DFT results

Ba2GaAl (R3m, No. 160)
functional: hybrid DFT (HSE06)
V/N: 40.9 Å³ per atom

BH3Se (Pmc21)
functional: r²SCAN+rVV10
V/N: 12.0 Å³ per atom

Ga16W2O24Se3S (Pm, No. 6)
functional: HSE06+D3
V/N: 11.6 Å³ per atom

PaS3 (P21/m, No. 11)
functional: r²SCAN+rVV10
V/N: 22.8 Å³ per atom

In8AlGaAs10 (Cm, No. 8), +2% axial strain in the [010] direction
functional: DFT (r2SCAN)
V/N: 27.5 Å³ per atom

HfMoCr4 (F-43m, No. 216)
functional: DFT (r2SCAN)
V/N: 13.7 Å³ per atom

La4Ni3IrAl4 (Pm, No. 6)
functional: r²SCAN+rVV10
V/N: 20.0 Å³ per atom

V4Mo3Ru2 (P-3m1, No. 164), at p = 2 GPa
functional: DFT (r2SCAN)
V/N: 13.9 Å³ per atom

CoPdSn (P4/nmm, No. 129), non-spin-polarized
functional: DFT (r2SCAN)
V/N: 15.9 Å³ per atom

RbKUS4 (Cmcm)
functional: r²SCAN+rVV10
V/N: 30.3 Å³ per atom

PdSiS4 (P-1, No. 2)
functional: SCAN+rVV10
V/N: 18.6 Å³ per atom

TaFeRuPt (Pmmm, No. 47)
functional: DFT (r2SCAN)
V/N: 14.5 Å³ per atom

MnNiRuZn (P4mm, No. 99)
functional: DFT (r2SCAN)
V/N: 12.6 Å³ per atom

HfVInN (P-3m1, No. 164)
functional: MACE-MPA-0 (machine-learned potential)
V/N: 15.2 Å³ per atom

Pd12CuAu6 (R-3)
functional: DFT (r2SCAN)
V/N: 15.6 Å³ per atom

K2PrZr(PO4)3 (P213, No. 198)
functional: DFT (r2SCAN)
V/N: 15.3 Å³ per atom
measured: volume = 14.60 Å³/atom (diffraction)